Calculated properties

Calculations on Cr3Rh4Ir (#139) with r²SCAN with spin–orbit coupling yield a MAE/V of -3.61 MJ/m³ and a magnetic anisotropy energy (MAE) of -0.82 meV per magnetic atom.
With DFT-LDA, we obtain for AuAl (#11) an electronic density of states near the Fermi level (within about 0.2 eV) of 0.235 states/eV per atom.
With GFN1-xTB (tight binding), we obtain for ordered InP0.8As0.2 (#82) a VRH shear modulus G of 23.19 GPa, a Young's modulus E in the Hill approximation of 62.13 GPa, an elastic constant C11 of 90.36 GPa, an elastic constant C12 of 48.76 GPa, an elastic constant C13 of 54.18 GPa and an elastic constant C33 of 85.76 GPa.
With r²SCAN+rVV10, we obtain for RhRuTe6 (#2) a V_zz(Rh) of 1.21 ×10²¹ V/m², an EFG asymmetry parameter η at the Rh site of 0.99, a V_zz(Ru) of -2.48 ×10²¹ V/m², an EFG asymmetry parameter η at the Ru site of 0.72, a size of the Ru NMR quadrupolar coupling C_Q of 27.6 MHz and a highest Ru NQR frequency of 7.64 MHz.
Calculations on Sc6Ni7Zn16 (#225) with DFT (r2SCAN) yield a L* of 79, an a* coordinate in CIELAB color space of -1, a CIELAB b* of 1 and a C* of 2.
With hybrid DFT (HSE06), we obtain for ordered ZnS0.6Te0.4 (#5) (+3% strain applied along the [010] axis) a lowest optical phonon frequency at Γ (imaginary shown as negative) of 75.06 1/cm.
With LAK, we obtain for LaSb2B2N (#139) a ΔE_f of -0.03 eV atom⁻¹.
Calculations on Fr2CeAgBr6 (#225) with r²SCAN+U yield a ΔE_hull of 0.0 meV/atom and a density ρ of 5.12 g/cm3.
With hybrid DFT (HSE06), we obtain for the complex formed by interstitial H and an O interstitial in A-type lanthanum oxide an ε(+1/−1) − E_v of 1.85 eV and an E_c − ε(+1/−1) of 3.46 eV.
With r²SCAN+rVV10, we obtain for BaSnSb (#129) a Ba 5d projected DOS at the Fermi level (states/eV per Ba atom) of 0.22, a Sn 5s projected DOS at the Fermi level (states/eV per Sn atom) of 0.053, a Sn 5p projected DOS at the Fermi level (states/eV per Sn atom) of 0.46, a Sb 5s projected DOS at the Fermi level (states/eV per Sb atom) of 0.004 and a Sb 5p projected DOS at the Fermi level (states/eV per Sb atom) of 0.52.
With r²SCAN+rVV10, we obtain for NiSBr (#59) a volume per atom of 19.9 A^3/atom.
With MGGAC, we obtain for lead titanate (PbTiO3) (#38) an effective mass of electrons of 0.88 m0.
With DFT (r2SCAN), we obtain for VGaAl2 (#119) a L* of 78, an a* coordinate in CIELAB color space of 0.00, a CIELAB b* of -2 and a C* of 2.
With hybrid DFT (HSE06), we obtain for Au2ReCl8 (#2) a calculated VBM–CBM gap of 0.30 eV.
Calculations on Sc6Pt5Ag (#71) with DFT (r2SCAN) yield an unscreened free-carrier plasma energy ħω_p of 5.37 eV, a lowest principal unscreened plasma frequency of 4.84 eV, a lowest plasmon energy of 12.16 eV, a localised surface plasmon Q factor (−ε_1/ε_2) for 633 nm light of 0.99, an absorptance averaged over the solar spectrum in the opaque limit of 36 % and a daylight transmission at 10 nm thickness of 56 %.
Calculations on Cs4TeO5 (#79) with r²SCAN+rVV10 yield a volume per atom of 22.9 A^3/atom.
Calculations on Sc4Pt4BiSb3 (#215) with DFT (PBEsol) yield a bulk modulus K of 122 GPa.
With r²SCAN+rVV10, we obtain for KTlCeBr6 (#102) an average Bader volume of K of 22.1 Å3, an average Bader volume of Tl of 32.4 Å3, an average Bader volume of Ce of 18.8 Å3 and an average Bader volume of Br of 43.6 Å3.
Calculations on p-type conduction in KAuTe (#194) with r²SCAN with spin–orbit coupling (remark: The undoped crystal's own electrons and holes change the coefficient by 10 μV/K or more up to 10²⁰ per cm³ at 300 K, up to 10²⁰ at 600 K and up to 10²⁰ at 900 K, and the second set's often at heavier doping and lower temperature too. Those values, of which some even have their sign reversed, hang on the overlap, and on giving electrons and holes the same relaxation time. r2SCAN can close a real gap) yield a thermoelectric power (TEP) at 900 K with doping of 1e+18 per cubic centimetre of -59 μV/K, a thermoelectric power (TEP) at 900 K with doping of 1e+19 per cubic centimetre of -53 μV/K, a thermoelectric power (TEP) at 900 K with doping of 1e+20 per cubic centimetre of 35 μV/K and a thermoelectric power (TEP) at 900 K with doping of 1e+21 per cubic centimetre of 79 μV/K.
With r²SCAN+rVV10, we obtain for TaTe3 (#11) an optical dielectric constant (real part, 633 nm) of 5.1 and a dielectric loss factor ε″ at 633 nm wavelength of 13.
In the lab, unstrained GaN (P63mc) shows a volume of 11.52 Å³/atom (diffraction). Calculations on gallium nitride (GaN) (+1.2% strain applied along the [1-100] axis) with PET-OMat-S (machine-learned potential) yield a volume per atom of 11.8 A^3/atom.
Calculations on Ti11Au4Zn9 (Cmmm) with DFT (r2SCAN) yield a total spin moment M_spin with spin–orbit coupling (SOC) of 1.81 μB per formula unit.
Calculations on ordered Zn0.5Cd0.5S0.75Se0.25 (#25) with hybrid DFT (HSE06) yield a density ρ of 4.716 g/cm3, a mean nearest-neighbour distance of 2.427 Å, a cell parameter a of 4.035 Å, a b-axis length of 8.030 Å, a length of lattice vector c of 5.768 Å and an avg. NN distance at the Zn site (4 neighbors) of 2.399 Å.
With r²SCAN+rVV10, we obtain for a two-dimensional (2D) nanosheet of LiSnBr3 (#36) (layer count 1) a cleavage energy E_cl of 0.18 J/m2.
Calculations on YS on AlAs(001) with r²SCAN with HSE06 band edges (remark: this method failed its lab check) yield an E_c − E_F at the interface of 1.41 eV and an E_F − E_v at the interface of 0.58 eV.
With r²SCAN+rVV10, we obtain for HgAs2 (P21/c) a ΔE_hull of 62 meV/atom, a cohesive energy of 2.23 eV atom⁻¹, a density ρ of 7.34 g/cm3 and a heat of formation with spin-orbit effects included of 0.047 eV atom⁻¹.
With DFT (r2SCAN), we obtain for Pd3Si (#62) an elastic stiffness C44 of 63.6 GPa, an elastic stiffness C55 of 54.2 GPa and an elastic stiffness C66 of 69.0 GPa.
With DFT (r2SCAN), we obtain for ordered Cs0.5Rb0.5BF4 (#166) a size of the Rb NMR quadrupolar coupling C_Q of 12.0 MHz, a highest Rb NQR frequency of 5.98 MHz, a V_zz(B) of -0.047 ×10²¹ V/m², an EFG asymmetry parameter η at the B site of 0.00, a size of the B NMR quadrupolar coupling C_Q of 0.047 MHz and a highest B NQR frequency of 0.023 MHz.
Calculations on Rh3Cu2In (#123) (in the unit cell of Rh3Zn2In) with hybrid DFT (HSE06) yield a magnetization M of 0.35 μB/atom.
Calculations on Ba3NiZn3 (#12) with DFT (r2SCAN) yield an elastic stiffness C46 of 2.0 GPa.
With r²SCAN+rVV10, we obtain for FrBiTe2 (#166) a V_zz(Te) of -6.08 ×10²¹ V/m² and an EFG asymmetry parameter η at the Te site of 0.00.
With r²SCAN+U, we obtain for holmium chromite (HoCrO3) (#62) a mean atoms-in-molecules (AIM) charge on Ho of 2.19 e, a mean atoms-in-molecules (AIM) charge on Cr of 1.85 e and a mean atoms-in-molecules (AIM) charge on O of -1.35 e.